Calculated properties

1. C$_{10}$H$_{8}$ClCuN$_{2}$S (P-1, No. 2): hybrid DFT (HSE06) calculated minimum direct band gap 2.44 eV, calculated fundamental gap including spin–orbit effects 2.36 eV
2. Sc$_{2}$TeS$_{2}$ (Immm, No. 71), temperature: 600 K: r2SCAN+rVV10 intragrain lattice thermal conductivity along a for a grain size of 100 nm 2.4 W m⁻¹ K⁻¹, lattice thermal conductivity κ$_{L}$ of an individual 100 nm crystallite along the b axis 2.8 W m⁻¹ K⁻¹, κ$_{L}$ ∥ c (within one 100 nm grain) 1.5 W m⁻¹ K⁻¹
3. In$_{2}$SbP (Cm, No. 8): hybrid DFT (HSE06) calculated electronic band gap 0.51 eV
4. Pd$_{6}$ZnBi (P4/mmm, No. 123): DFT (r2SCAN) volume-normalised absorption cross-section of a small spherical particle in water over 400–700 nm 12 μm²/μm³, volume-normalised absorption cross-section of a small spherical particle in water over 700–1350 nm 3.0 μm²/μm³
5. Nb$_{8}$Pt (I4/mmm, No. 139): DFT (r2SCAN) density of states at the Fermi level 0.78 per eV per atom
6. TaRuRhGa (I-4m2, No. 119): DFT (r2SCAN) lightness (L*) 76, CIELAB a* (+ red, − green) 0.00, CIELAB b* (+ yellow, − blue) -3, CIELAB chroma C* 3
7. BaCo$_{2}$(PO$_{4}$)$_{2}$·H$_{2}$O (C2, No. 5): r2SCAN+U maximum spin moment within an atomic sphere 2.60 μ_B, energy of the lowest competing magnetic order relative to the lowest altermagnetic order -0.5 meV per magnetic atom
8. Na$_{2}$Pb$_{2}$S$_{3}$ (C2/m, No. 12): DFT-PBEsol directional harmonic mean hole mass ⟨1/m$_{h}$*⟩⁻¹ 0.403 m_e, G$_{VRH}$ 13.89 GPa, E$_{Hill}$ 35.12 GPa, Poisson's ratio (Hill) 0.265, longitudinal wave speed c$_{L}$ in a polycrystal 3.047 km/s
9. TlAcI (R-3m, No. 166), temperature: 300 K: r2SCAN+rVV10 median speed of heat-carrying phonons along the highest-κ direction 0.97 km/s, median lifetime of phonons carrying heat along the best-conducting direction 27 ps
10. RbNaLa$_{2}$Br$_{8}$ (P2/m, No. 10): hybrid DFT (HSE06) calculated minimum direct band gap 4.76 eV, calculated fundamental gap including spin–orbit effects 4.64 eV, calculated minimum vertical band gap in the presence of SOC 4.64 eV
11. C$_{16}$H$_{14}$ (P2$_{1}$, No. 4): r2SCAN + spin-orbit coupling spin splitting ΔE$_{VB}$ 0.00 meV, spin splitting Δ$_{CB}$ 0.00 meV
12. Cs$_{2}$ThCl$_{4}$IBr (Cm, No. 8): SCAN+rVV10 formation energy per atom -2.36 eV per atom
13. Hf$_{3}$ScAs$_{2}$ (P-4m2, No. 115): SevenNet-0 (machine-learned potential) V/N 19.3 Å^3/atom
14. CaAg$_{2}$Te$_{2}$ (P-3m1, No. 164): r2SCAN+rVV10 formation energy per atom -0.80 eV per atom
15. YAgSnTe$_{3}$ (Cmcm, No. 63): r2SCAN+rVV10 a-axis hole mass m$_{h}$,a 0.24 m_e, hole mass along the b-axis 0.57 m_e, hole effective mass along the c axis 0.99 m_e
16. Pd$_{3}$GaSn$_{2}$ (Cmcm, No. 63): DFT (r2SCAN) density of states at the Fermi level with spin-orbit coupling 0.35 per eV per atom
17. Gd3OsO7 (Amm2), 189Os Mössbauer spectrum: DFT (r2SCAN) osmium isomer shift δ$_{IS}$ (rel. to Ir-189 source) -0.14 mm/s
18. 38.1Al$_{2}$O$_{3}$·31.4Ta$_{2}$O$_{5}$·30.5SiO$_{2}$ glass: hybrid DFT (HSE06) (remark: a learned potential made the glass) calculated bandgap energy with band tails included 5.002 eV
19. GdTmAg$_{2}$Te$_{4}$ (Cmm2, No. 35): r2SCAN+rVV10 shifted to the HSE06 gap refractive index in the long-wavelength limit 3.09, electronic contribution to the dielectric constant 9.56, optical constant n at 589 nm 3.85, birefringence in the long-wavelength limit 0.098, birefringence (λ = 589 nm) 0.107, threshold energy for direct absorption of 1 per micrometer 1.87 eV
20. Zr$_{2}$Te$_{3}$ (R-3, No. 148), (0001) surface plane: r2SCAN+rVV10 E$_{vac}$ − E$_{F}$ 3.51 eV
21. SrPdCu$_{2}$ (R-3m, No. 166), lattice fixed to that of SrAgCu$_{2}$: DFT-PBEsol phonon resistivity ρ$_{ph}$ perpendicular to c at T = 300 K 6.185 μΩ·cm, phonon contribution to the c-axis resistivity at 300 K 24.45 μΩ·cm, λ$_{e}$-ph 0.235, conduction-electron mean free path at 300 K 15.42 nm
22. Cs$_{2}$AgBiBr$_{6}$ (Fm-3m, No. 225): vdW-DF-cx stiffness matrix element C33 45.4 GPa, stiffness matrix element C44 7.7 GPa, stiffness matrix element C66 7.7 GPa; vs expt.: C44 8.56 GPa (single crystal, inelastic X-ray scattering)
23. Y2Ru2Sn2C (C2/m): DFT (r2SCAN) incompressibility 104 GPa
24. C14H17NO6S (P-1): r2SCAN+rVV10 convex hull distance ΔE$_{hull}$ 190 meV/atom, cohesive energy per atom 4.79 eV per atom, crystallographic density D$_{x}$ 1.49 g cm⁻³